{"compound": "CeCoGe", "space_group": "P4/nmm", "method": "r²SCAN", "site-projected magnetic moment of Ce [Bohr magnetons]": -0.84, "site-projected magnetic moment of Co [Bohr magnetons]": 1.26, "experiment": "ordered moment 0.38 μB (for Ce, 1.5 K, neutron powder diffraction)"}
{"compound": "Na2LiGdI6", "space_group": "C2", "method": "r2SCAN+rVV10", "site-projected magnetic moment of Gd [Bohr magnetons]": 7.01}
{"compound": "CuMg2F6", "space_group": "Cmce", "method": "r²SCAN", "site-projected magnetic moment of Cu [Bohr magnetons]": 0.77}
{"compound": "BaPuTi2O6", "space_group": "Pmmm", "method": "r2SCAN+U", "site-projected magnetic moment of Ti [Bohr magnetons]": 0.33}